{"compound": "TiO2", "space_group": "P6222", "method": "DFT-PBEsol", "static dielectric constant": 8.1, "expt.": "TiO2 (rutile, P42/mnm): static permittivity = 85 (microwave substrate)"}
{"compound": "NbReO6", "space_group": "R3", "method": "DFT-r2SCAN", "static dielectric constant": 65.9}
{"compound": "CsInSe2", "space_group": "I4/mcm, #140", "method": "DFT-PBEsol", "static dielectric constant": 8.8}
{"compound": "TaO(PO4)", "space_group": "Cc", "method": "DFT-r2SCAN", "static dielectric constant": 54.7}
{"compound": "O3-NaScO2", "system": "under biaxial strain of +3% in the (0001) plane", "method": "DFT-PBEsol", "static dielectric constant": 20.2}
{"compound": "Ba2AgSb", "space_group": "Fm-3m, #225", "method": "DFT-HSE06", "static dielectric constant": 34.6}
{"compound": "niobium dioxide chloride", "space_group": "Pnma, #62", "method": "r2SCAN+rVV10", "static dielectric constant": 20.8}
{"compound": "samarium vanadate", "space_group": "Ia-3d, #230", "method": "DFT-r2SCAN", "static dielectric constant": 13.1, "expt.": "SmVO4 (I41/amd): static permittivity = 11.7 (polycrystal, 96% dense, microwave dielectric measurement)"}
{"compound": "K2ZnTe2", "space_group": "Ibam, #72", "method": "r2SCAN+rVV10", "static dielectric constant": 7.9}
{"compound": "BiScO3", "space_group": "C2/c", "method": "DFT-HSE06", "static dielectric constant": 30.0}
{"compound": "NaLu(SeO4)2", "space_group": "C2/m, #12", "method": "DFT-HSE06", "static dielectric constant": 7.9}
{"compound": "InGaAlN3", "space_group": "P3m1, #156", "system": "under biaxial strain of +1.5% in the (11-20) plane", "method": "DFT-PBE", "static dielectric constant": 70.5}